Mn3Sn (P63/mmc): calculated and measured properties

### Bulk modulus
| source | value | notes |
|---|---|---|
| BLYP | 82.2 GPa | calculated |
| SCAN | 45.3 GPa | calculated |
| LDA | 190 GPa | calculated |
| PBEsol | 167 GPa | calculated |
| revPBE+D3 | 126 GPa | calculated |
| optB86b-vdW | 123 GPa | calculated |
| PET-OMat, Reuss's bound at 300 K, on a structure that the potential relaxed and DFT didn't | 85.8 GPa | calculated |
| optB88-vdW | 114 GPa | calculated |
| r²SCAN | 68.9 GPa | calculated |
| SCAN, Reuss's bound, as under hydrostatic pressure | 41.1 GPa | calculated |
| BEEF-vdW | 70.6 GPa | calculated |
| HSE06 | 62.7 GPa | calculated |
| PBE | 110 GPa | calculated |
| vdW-DF-cx | 131 GPa | calculated |
| measured | 64.5 GPa | hexagonal kagome, antiferromagnetic, single crystal, 300 K, resonant ultrasound spectroscopy |

### C13
| source | value | notes |
|---|---|---|
| BEEF-vdW | 26 GPa | calculated |
| BLYP | 53.9 GPa | calculated |
| RPBE | 32.5 GPa | calculated |
| PBE+D3 | 59.7 GPa | calculated |
| rev-vdW-DF2 | 60.9 GPa | calculated |
| PBEsol | 89.8 GPa | calculated |
| PBE | 49.1 GPa | calculated |
| r²SCAN | 41.1 GPa | calculated |
| LDA | 116 GPa | calculated |
| HSE06 | 42.4 GPa | calculated |
| AM05 | 88.5 GPa | calculated |
| HSEsol | 47.5 GPa | calculated |
| optB88-vdW | 57.5 GPa | calculated |
| vdW-DF3-opt2 | 64.4 GPa | calculated |
| measured | 18.1 GPa | hexagonal kagome, antiferromagnetic, single crystal, 300 K, resonant ultrasound spectroscopy |

### Lattice constant a
| source | value | notes |
|---|---|---|
| PBEsol | 5.362 Å | calculated |
| PBE | 5.447 Å | calculated |
| BLYP | 5.684 Å | calculated |
| vdW-DF-cx | 5.415 Å | calculated |
| HSE06 | 5.976 Å | calculated |
| LDA | 5.311 Å | calculated |
| AM05 | 5.35 Å | calculated |
| LAK | 5.944 Å | calculated |
| B3LYP | 6.009 Å | calculated |
| BEEF-vdW | 5.598 Å | calculated |
| OFR2 | 5.392 Å | calculated |
| r²SCAN | 5.801 Å | calculated |
| PBE0 | 5.971 Å | calculated |
| rVV10 | 5.462 Å | calculated |
| measured | 5.67 Å | diffraction |
| measured | 5.676 Å | Powder XRD of crushed crystals |
| measured | 5.66 Å | hexagonal DO19 |